Measured properties

Tm5Sb3 (Pnma, 32 atoms per cell, 273 K, diffraction) | measured | volume of the unit cell 843.8 Å³
La4Ga6O15 (Ima2, Z = 4, 293 K, diffraction) | measured | volume of the unit cell 1354 Å³
YbAgGe (P-62m, Z = 3, diffraction) | measured | volume of the unit cell 178.3 Å³
Cs3Bi2Br9 (layered vacancy-ordered perovskite, P-3m1, 14 atoms per cell, 300 K, powder XRD) | measured | volume of the unit cell 541 Å³
C10H5BrCl2N2 (P21, 40 atoms per cell, 110 K, diffraction) | measured | volume of the unit cell 527.9 Å³
Na3SmBr6 (R-3, hexagonal axes, 30 atoms per cell, single crystal, single-crystal XRD) | measured | volume of the unit cell 950 Å³
BiI3 (R-3, hexagonal axes, 24 atoms per cell, single crystal, 298 K) | measured | volume of the unit cell 1015 Å³
VInTe2O8 (P21/c, 48 atoms per cell, 200 K, diffraction) | measured | volume of the unit cell 676.3 Å³
RbAg7S4 (P4/n, 48 atoms per cell, diffraction) | measured | volume of the unit cell 1030 Å³
GeH8C4Cl2O2 (C2/c, Z = 4, 173 K, diffraction) | measured | volume of the unit cell 772.6 Å³
ThSi2 (P6/mmm, Z = 1, X-ray diffraction) | measured | volume of the unit cell 61.13 Å³
TiC (fcc, Fm-3m, Z = 4) | measured | volume of the unit cell 81.1 Å³
CsI (CsCl type, Pm-3m, 2 atoms per cell) | measured | volume of the unit cell 94.2 Å³
As2S3 (P21/c, Z = 4, diffraction) | measured | volume of the unit cell 467.7 Å³
BaZnO2 (P3121, Z = 3, diffraction) | measured | volume of the unit cell 202 Å³
Nd2TeO2 (I4/mmm, 10 atoms per cell, diffraction) | measured | volume of the unit cell 207.5 Å³
Na7Ga13 (R-3m, hexagonal axes, Z = 18, diffraction) | measured | volume of the unit cell 7550 Å³
NaBiO3 (ilmenite, R-3, hexagonal axes, Z = 6, powder neutron diffraction) | measured | volume of the unit cell 429.2 Å³
Mo6PbS8 (R-3, hexagonal axes, Z = 3, diffraction) | measured | volume of the unit cell 838.3 Å³